Crystal	Symmetry	System	Functional	Result	measured
Ca2Cu4AgGe3	P-4m2, No. 115	-	DFT (r2SCAN)	width of hyperbolic range 0.00 eV; mean interband ε2 from 800 to 2500 nm 32	-
K2SiS4	C2/m, No. 12	-	r2SCAN+rVV10	calculated least direct gap 2.68 eV	-
LiCeAgSe3	P21/m, No. 11	-	DFT (r2SCAN)	energy above hull 57 meV/atom; cohesive energy 3.96 eV/atom; density 6.19 g/cm³	-
BaY2SiO3N2	I4cm	-	PBEsol, at the ground state's structure	estimated depth of Ce³⁺'s 5d level below the conduction band 0.51 eV	-
PdSiS3	C2/m, No. 12	-	DFT (r2SCAN)	net moment 0.00 μB per atom	-
Li2MgCoF6	R3, No. 146	-	mBEEF	energy of formation -3.04 eV per atom	-
W2O3(PO4)2	Pnma	Sb on W's site, site 4c at 0.2 0.25 0.6	r2SCAN with HSE06 band edges	unpaired electrons (charge +1) 0.00; unpaired electrons (charge 0) 1; unpaired electrons (charge -1) 0.00	-
PuRuF6	P-1, No. 2	-	hybrid DFT (HSE06)	calculated band gap 2.32 eV	-
Rb2Na2TeSe	P4mm, No. 99	-	r2SCAN+rVV10	mean electron mass 0.26 electron masses	-
Cu2CdGeTe3S	Cm, No. 8	temp. 300 K	r2SCAN+rVV10	frequency below which heat is carried (50%) 27 cm-1; frequency below which heat is carried (90%) 66 cm-1	-
CuCrSnS4	Imma, No. 74	-	r2SCAN shifted to the HSE06 gap	calculated onset above band gap 0.18 eV; onset of direct absorption at 10 per μm 2.33 eV; direct absorption at 589 nm 4.7 per μm; efficiency of an ideal solar cell 0.5 μm thick by direct absorption 27.6 %	-
BaSrAs4	Pm	at 300 K	r2SCAN+rVV10	cubic forces at classical thermal displacements percent of harmonic 21; four phonon percent of heat carrying phonons scattering 6; tunnelling percent of conductivity 3	-
PmTm3S6	P21/m, No. 11	-	DFT (r2SCAN)	electron mass (along b) 0.40 m_e; electron mass (at 14° from the normal to the ab plane) 0.90 m_e; electron mass (at 14° from a) 1.5 m_e	-
ordered MgS0.8Te0.2	I-4m2, No. 119	+2% (001) biaxial strain, out-of-plane dimension fixed	DFT (r2SCAN)	mean distance to the nearest neighbour 2.531 Å; shortest distance from S to its first shell of neighbours 2.500 Å; longest distance from S to its first shell of neighbours 2.516 Å	-
beta′-ZnCu	-	-	SOGGA	volume 12.2 Å³ per atom	volume 12.77 Å³/atom (diffraction)
ScSnP2	R-3m	-	DFT (r2SCAN)	shear modulus 57 GPa; Young's modulus 140 GPa	-